Calculated properties

| crystal | symmetry | system | functional | result | expt. |
|---|---|---|---|---|---|
| KCu₂TaSe₄ | No. 40 | - | r2SCAN+rVV10 | m_h* (∥ a) 0.59 mₑ; m_h* (∥ b) 2.3 mₑ; hole effective mass along the c axis 2.6 mₑ | - |
| IrPdPt₂ | No. 123 | - | r²SCAN | volume per atom 14.9 A^3/atom | - |
| Ti₂VO₃(PO₄) | No. 1 | - | r2SCAN+U | largest local spin moment inside an integration sphere 2.16 Bohr magnetons | - |
| BaAgScS3 | Pnma | Ag vacancy | HSE06 | acceptor level (0/-) above E_v 0.15 eV; acceptor level (0/-) below E_c 1.73 eV | - |
| tungstic oxide | No. 19 | - | r²SCAN | nearest-neighbour bond length d(W–O) 1.75 Å | - |
| Sc₆AuZn₅ | No. 65 | - | r²SCAN | B_0 87 GPa | - |
| MoSe₂(0001) (P6₃/mmc)/PbO(100) (Pbcm) junction | - | - | r2SCAN+rVV10 with HSE06 band edges | valence band offset E_v(film) − E_v(substrate) 0.47 eV; conduction band offset E_c(film) − E_c(substrate) -1.03 eV | - |
| ErWC₂ | No. 62 | - | r²SCAN | mean Bader basin volume V_Bader of Er 12.9 Å^3; mean Bader basin volume V_Bader of W 12.8 Å^3; mean Bader basin volume V_Bader of C 12.6 Å^3 | - |
| kagome FeSn | P6/mmm | (0001) surface, ending in half a plane of Sn over Fe3Sn | r²SCAN | work function φ 4.68 eV | FeSn (hexagonal kagome (alternating Fe3Sn and Sn2 layers), P6/mmm): work function = 4.1 eV (film, (0001) face, secondary electron cut-off photoemission) |
| Mg₂ZnMoN₄ | No. 121 | at 300 K | r²SCAN | κ_ph 27 W/m·K; phonon thermal conductivity of the isotopically pure crystal 28 W/m·K; phonon thermal conductivity for a grain size of 100 nm 12 W/m·K; lattice thermal diffusivity (D_lat) 11 mm²/s; constant-volume heat capacity 2.38 MJ/(m³ K); heat-capacity-weighted anharmonic linewidth (% of frequency) 1.2 | - |
| Tl₂NiPu₃O₁₂ | No. 2 | - | r2SCAN+U | formation energy per atom -1.98 eV per atom | - |
| HgZnSeTe | No. 156 | - | MN12-SX | theoretical ε(lowest unoccupied) − ε(highest occupied) 0.115 eV | - |